DFT results

wurtzite CdTe by PBEsol => transverse speed of sound in a polycrystal 1.531 km/s, elastic Debye temperature 157.7 K [expt.: CdTe (F-43m): Debye temperature 158 K (from elastic constants, from measured elastic constants); CdTe (zincblende, F-43m): transverse speed of sound 1.7 km/s (300 K)]
CsSrCl₃ (No. 62) by r2SCAN+rVV10 => centre of the filled Cs p states -5.64 eV, height of the Cl p band's lower edge above the Cs p band's upper edge 4.29 eV
Li₅Si (No. 191) by phonons alone in PBEsol, at 300 K => mean free path of electrons at 300 K 4.9 nm
Li₂BeO₂ (No. 122) by DD-r2SCANH => excess of the least direct gap over the band gap by DD-r2SCANH 0.00 eV
perovskite KMgF₃ (No. 221), under an applied pressure of 3 GPa by PBEsol => lowest optical phonon at the zone centre (negative if imaginary) 162.3 cm⁻¹, mean lattice thermal conductivity at 300 K 7.428 W/(m K), mean lattice thermal conductivity at 300 K with a single isotope of each element 7.502 W/(m K) [expt.: KMgF3 (Pm-3m) at ambient pressure: thermal conductivity 10 W/(m K) (295 K)]
MgHgBi (Pnma) by r2SCAN => density 8.86 g/cm³, cohesive energy 1.57 eV/atom, states at Fermi level 0.39 per eV per atom
ScOsP (No. 62) by r2SCAN, from the optical spectrum => plasma energy of the free electrons 1.81 eV
ZrPtZn2 (Fm-3m), (311) surface, another cut by r2SCAN => surface energy 1.50 J/m²
CdBeSSe (P3m1) by PET-OMAD-S (machine-learned potential) => bulk modulus 62 GPa
AgPdSn₂ (No. 164) by MACE-MPA-0 (machine-learned potential) => bulk modulus 63 GPa
Al₂SbAs (No. 26) by HSE06+D3 => calculated band gap 1.56 eV
Sc₂WAlC₂ (No. 194) by r2SCAN, from the optical spectrum => plasma energy of the free electrons 4.06 eV